Band gap: theory against experiment

Ruddlesden–Popper Cs2SnI2Cl2 (I4/mmm): calculated: HSE06 2.02 eV; DD-r2SCANH with spin-orbit coupling 2.62 eV; vdW-DF-cx 1.44 eV | measured: 2.62 eV (optical gap)
BaCo2As2 (I4/mmm): calculated: LDA 0.00 eV; r2SCAN 0.00 eV; PBEsol 0.00 eV | measured: 0 eV (a metal, no gap)
α-AgGaO2: calculated: GW (G0W0 from r2SCAN) 2.13 eV; PBE0 2.74 eV; GW (G0W0 from HSE06) 2.43 eV | measured: 2.5 eV (3-layer polytype, powder, diffuse reflectance); 2.4 eV (α)
UPd2Al3 (P6/mmm): calculated: r2SCAN 0.00 eV; PBE 0.00 eV | measured: 0 eV (a metal, no gap)
Li4WO5 (P-1): calculated: PBE 3.53 eV; HSE06 5.09 eV; r2SCAN 3.98 eV | measured: 4.12 eV (powder, UV-Vis diffuse reflectance)
1T-PtS2 (P-3m1): calculated: PBEsol 0.18 eV; GW (G0W0 from PBE) 1.21 eV; GW (G0W0 from LDA) 0.79 eV | measured: 0.7 eV (powder, quoted from Hulliger)
half-Heusler DyNiSb: calculated: PBE 0.00 eV; LDA 0.00 eV; r2SCAN 0.00 eV | measured: 0.13 eV (quoted experiment)
tetragonal LaBiOS2: calculated: r2SCAN 1.07 eV; HSE06 1.24 eV; PBE 0.81 eV | measured: 1.1 eV (layered BiS2-type, ceramic, 300 K, ultraviolet photoemission)
LiEuPSe4 (Ama2): calculated: PBEsol 0.06 eV; PBE0 2.49 eV; PBE 0.07 eV | measured: 2.0 eV (optical gap, at an unstated temperature)
α-Cd3P2 (P42/nmc): calculated: HSE06 0.67 eV; LDA 0.00 eV; PBEsol 0.00 eV | measured: 0.5 eV
cubic ZrV2O7 (Pa-3): calculated: G0W0 with spin-orbit coupling 4.65 eV; HSE06 4.14 eV; GW (G0W0 from r2SCAN) 4.65 eV | measured: 2.05 eV (optical gap, ceramic, 298 K, UV-vis absorption)
Ce3In (Pm-3m): calculated: r2SCAN+rVV10 0.00 eV; r2SCAN 0.00 eV; PBE 0.00 eV | measured: 0 eV (Cu3Au type, a metal, no gap)